{"formula": "orthorhombic RhBaF5", "sg": "No. 19", "case": "300 K", "xc": "r²SCAN", "κ_lat (a axis) [W/m·K]": 1.3, "b-axis lattice thermal conductivity [W/m·K]": 1.4, "c-axis phonon thermal conductivity kph [W/m·K]": 1.3}
{"formula": "hexagonal Ru2B3", "sg": "No. 194", "case": "600 K", "xc": "r²SCAN", "remark": "metallic, and in good metals electrons carry most of the heat; by r2SCAN, their part is 140 W/(m K) at 300 K; the lattice part leaves out scattering by electrons, so may be too high", "κph [W/m·K]": 40, "κL (isotopically pure) [W/m·K]": 48, "lattice thermal conductivity at a grain size of 100 nm [W/m·K]": 25, "lattice thermal diffusivity [mm²/s]": 10, "volumetric heat capacity at constant volume [MJ/(m³ K)]": 3.96, "Cv-weighted anharmonic phonon linewidth as % of frequency": 0.64}
{"formula": "Zn2FeRh3O8", "sg": "R-3m", "case": "at 600 K", "xc": "r²SCAN+U", "κph [W/m·K]": 14, "κL (isotopically pure) [W/m·K]": 14, "lattice thermal conductivity at a grain size of 100 nm [W/m·K]": 8.1, "lattice thermal diffusivity [mm²/s]": 4.0, "volumetric heat capacity at constant volume [MJ/(m³ K)]": 3.50, "Cv-weighted anharmonic phonon linewidth as % of frequency": 1.7}
{"formula": "MnPS3", "sg": "P-31m", "case": "at 300 K", "xc": "r²SCAN+rVV10", "κ_lat (a axis) [W/m·K]": 6.5, "b-axis lattice thermal conductivity [W/m·K]": 6.5, "c-axis phonon thermal conductivity kph [W/m·K]": 1.7, "measured": "MnPS3 (C2/m): thermal conductivity = 6.3 W/(m K) (single crystal, in the basal plane, 300 K, time-resolved magneto-optical Kerr effect), thermal conductivity = 1.1 W/(m K) (single crystal, along c, 300 K, time-resolved magneto-optical Kerr effect)"}
{"formula": "ZnNi2O4", "sg": "I41/a", "case": "at 600 K", "xc": "r²SCAN+U", "κ_lat (a axis) [W/m·K]": 9.2, "b-axis lattice thermal conductivity [W/m·K]": 9.2, "c-axis phonon thermal conductivity kph [W/m·K]": 10}
{"formula": "MgZnMn2O6", "sg": "R3", "case": "at 300 K", "xc": "r²SCAN+U", "κ_lat (a axis) [W/m·K]": 13, "b-axis lattice thermal conductivity [W/m·K]": 13, "c-axis phonon thermal conductivity kph [W/m·K]": 8.8}
{"formula": "alpha-nickel pyrophosphate", "sg": "No. 14", "case": "600 K", "xc": "r²SCAN+U", "κph [W/m·K]": 2.9, "κL (isotopically pure) [W/m·K]": 2.9, "lattice thermal conductivity at a grain size of 100 nm [W/m·K]": 2.4, "lattice thermal diffusivity [mm²/s]": 0.86, "volumetric heat capacity at constant volume [MJ/(m³ K)]": 3.32, "Cv-weighted anharmonic phonon linewidth as % of frequency": 3.6}